Calculated properties

1. Cu4SiP10 (R3m): DFT-r2SCAN volume 17 Å3/atom
2. monoclinic LaAuC2O6 (C2/c, No. 15): DFT-r2SCAN volume 14 Å3/atom
3. orthorhombic CrGeOS (Imm2, No. 44): r2SCAN+rVV10 volume 17 Å3/atom
4. tetragonal MnCsSe2 (I-42d, No. 122): DFT-r2SCAN volume 33 Å3/atom
5. trigonal Hf3SSe5 (P31m, No. 157): vdW-DF2 volume 28 Å3/atom
6. δ-cesium tin iodide: r2SCAN+rVV10 volume 43 Å3/atom; vs expt.: volume = 43.59 Å³/atom (300 K, diffraction)
7. rhombohedral Al4CdP4Se (R3m, No. 160): DFT-HSE06 volume 22 Å3/atom
8. tetragonal TiTa (P4/nmm, No. 129): DFT-r2SCAN volume 18 Å3/atom